[r²SCAN] SrBiPO₆ (#149): lowest optical-branch frequency at the BZ center (negative for an imaginary mode) = 113.7 cm^-1, mean electronic dielectric constant ε_∞ = 3.928, zero-frequency electronic refractive index (directional average) = 1.982, extraordinary minus ordinary refractive index = -0.384
[r²SCAN] Sc₄Sb₂AsTe (#10): Te 5p partial density of states at the Fermi level per eV per Te atom = 0.051
[r2SCAN shifted to the HSE06 gap+SOC] RbPbAs (#156): calculated absorption onset relative to the band gap = 0.07 eV, direct optical absorption onset E_onset at 10 μm⁻¹ = 1.41 eV, direct contribution to the absorption coefficient at 589 nm = 22 per μm, ideal solar cell efficiency for a 0.5 μm thick absorber with direct absorption only = 11.6 %
[r²SCAN] MnCr₂S₄ (manganese thiochromite) (#12): single-crystal elastic constant C44 = 44.3 GPa, single-crystal elastic constant C55 = 41.9 GPa, single-crystal elastic constant C66 = 43.3 GPa, single-crystal elastic constant C15 = -7.1 GPa, single-crystal elastic constant C25 = -6.8 GPa, single-crystal elastic constant C35 = -8.4 GPa
[G₀W₀@r2SCAN (with r2SCAN's spin-orbit coupling added)] Cd₃Te₂S (#36): calculated smallest direct gap from G0W0 with spin-orbit coupling = 1.74 eV, calculated difference between the direct and fundamental band gaps (G0W0+SOC) = 0.00 eV
[r²SCAN] LaAuO₃ (#57): volumetric mass density = 8.43 g cm⁻³, energy relative to competing phases = -58 meV atom⁻¹, atomization energy per atom = 5.27 eV/atom
[r2SCAN+rVV10] Y₂SeS₂ (#71): NN Y–S separation = 2.72 Å, NN Y–Se separation = 2.86 Å
[HSE06+SOC] Al(SO₄)F (#15), n-type conduction: 300 K Seebeck coefficient when doped to 1e+18 carriers per cubic centimeter = -410 μV/K, 300 K Seebeck coefficient when doped to 1e+19 carriers per cubic centimeter = -219 μV/K, 300 K Seebeck coefficient when doped to 1e+20 carriers per cubic centimeter = -71 μV/K
[r²SCAN] ZrIr₃/ZnO (101̄0) stack: γ_int = 0.43 J m-2
[r2SCAN shifted to the HSE06 gap] K4Ba3PaO8 (C2/m): refractive index at 589 nm nearly normal to the bc plane = 2.41, refractive index along the b axis at 589 nm = 1.79, n (λ = 589 nm, E at 5° to c) = 1.81
[r²SCAN] La₃₀.₃Zr₈.₁O₆₁.₆ glass (remark: a learned potential made the glass): zero-frequency dielectric constant = 24.492
[r2SCAN shifted to the HSE06 gap] KNaAmNbO₅ (#129): RI at 589 nm (polarization ⊥ c) = 1.89, real part of the refractive index for E ∥ c at 589 nm = 1.86
[r²SCAN] TiIr₅Al₄ (#123): 3d-projected electron count per Ti site in the occupied bands = 2.8, occupied Ti 3d band centre relative to E_F = -2.70 eV, 5d-projected electron count per Ir site in the occupied bands = 8.1, occupied Ir 5d band centre relative to E_F = -3.73 eV, 3p-projected electron count per Al site in the occupied bands = 2.2, occupied Al 3p band centre relative to E_F = -5.31 eV
[r²SCAN] Sc₂WO₆ (#150): r2SCAN work of adhesion to Ag(001) = 0.21 J m-2, interfacial energy with Ag(001) (r2SCAN) = 2.06 J m-2, wetting ratio with the silver (001) surface calculated using the r²SCAN meta-GGA = 0.10
[r2SCAN+rVV10 with HSE06 band edges] YSc2In3Se6 (C2/m), Mg on Y's site, in the growth that favours it most: E_form at the VBM (q = 0) = 0.15 eV, E_form at the VBM (q = -1) = 0.15 eV
[r²SCAN] Sc₂CoAu (#123): Drude plasma frequency = 4.65 eV, r.m.s. Fermi speed = 5.67 ×10⁵ m/s, ρ_0λ product = 14.1 ×10⁻¹⁶ Ω m², lowest Drude plasma frequency = 2.38 eV, plasma frequency along the direction where it is highest = 5.44 eV, resistivity scaling figure of merit ρλ for the best axis = 10.9 ×10⁻¹⁶ Ω m²
[r²SCAN] Sn₂HfGeN₄ (#8), +3% axial strain in the [010] direction: unit-cell parameter a = 9.376 Å, b-axis length = 6.025 Å, unit-cell edge length c = 5.251 Å, volumetric mass density = 7.203 g cm⁻³, ⟨d_NN⟩ = 1.979 Å, shortest Ge nearest-neighbour distance = 1.828 Å
[r²SCAN] AuTl₂ (#140): average volume per atom = 26 Å³ per atom [experiment: volume = 24.60 Å³/atom (diffraction)]
[r²SCAN] CdCr2Te4 (Fd-3m), (211) surface (remark: may be polar): E_surf = 0.6 J m-2
[r²SCAN] Sr₃Pt₃Ga₈ (#12): ε_2 at 3 eV excluding the intraband (Drude) term = 12, ε_2 at 5 eV excluding the intraband (Drude) term = 6.9
[G₀W₀@r2SCAN] BeSnAsP (#9): onset energy of fast electron-initiated impact ionization (G0W0) = 5.47 eV, calculated G₀W₀ bandgap E_g entering the impact ionisation rates = 1.57 eV, G0W0 onset of fast hole-initiated impact ionisation = 4.7 eV, G0W0 electron lifetime at 15 eV above the CBM = 0.53 fs
[r²SCAN] BaY₂Si₃O₁₀ (#11): Ba-projected ⟨ω_ph⟩ = 93 cm^-1, Y-projected ⟨ω_ph⟩ = 192 cm^-1, Si-projected ⟨ω_ph⟩ = 589 cm^-1, O-projected ⟨ω_ph⟩ = 483 cm^-1
[r2SCAN+U] Bi₂FeGaO₆ (#7): highest magnetic moment on any atom = 3.90 μB, saturation magnetization = 0.00 T, energy of the lowest non-ferromagnetic order relative to the ferromagnetic state = -153 meV per magnetic atom
[r²SCAN] RuIr2Zn (P4/mmm): calculated energy gap = 0.0 eV
[r²SCAN] Cu₂Hg₀.₂₅Fe₀.₇₅SiS₄ (#31), randomly mixed alloy: enthalpy of formation = -0.6 eV/atom
[r2SCAN+U] NaMn₃V₄O₁₂ (#12): R at λ = 450 nm = 18 %, R at λ = 550 nm = 13 %, R at λ = 633 nm = 21 %, R at λ = 650 nm = 23 %
[r²SCAN] BaPbS₂ (#6): volumetric mass density = 5.497 g cm⁻³, ⟨d_NN⟩ = 2.870 Å, unit-cell parameter a = 4.496 Å, b-axis length = 4.376 Å, unit-cell edge length c = 6.276 Å, ∠(a, c) of the conventional cell = 91.07 °
[r²SCAN] CrVO4-type thallium(III) phosphate: enthalpy of formation = -1.8 eV/atom
[r²SCAN] Ag2BiSbSe4 (Imma): electron band mass = 0.24 m_e
[r²SCAN] Ca₃MgO₄ (#123): compression modulus = 122 GPa
[r2SCAN+SOC] Ca₂BiIrO₈ (#65), mobile holes (h⁺) (remark: The undoped crystal's own electrons and holes change the coefficient by 10 μV/K or more up to 10¹⁹ per cm³ at 600 K and up to 10²⁰ at 900 K, and the second set's often at heavier doping and lower temperature too. Those values hang on the gap, and on giving electrons and holes the same relaxation time. r2SCAN usually makes a gap too narrow. HSE06 gives these bands a gap of 1.25 eV): maximum PF/τ at 300 K = 16 ×10¹⁰ W/(m K² s), maximum PF/τ at 600 K = 26 ×10¹⁰ W/(m K² s), maximum PF/τ at 900 K = 27 ×10¹⁰ W/(m K² s)
[r²SCAN] Zn2OS (I-42d): F_vib(50 K) = 48 meV atom⁻¹, F_vib(100 K) = 46 meV atom⁻¹, F_vib(200 K) = 32 meV atom⁻¹, F_vib(298 K) = 10 meV atom⁻¹, F_vib(600 K) = -98 meV atom⁻¹, F_vib(1000 K) = -298 meV atom⁻¹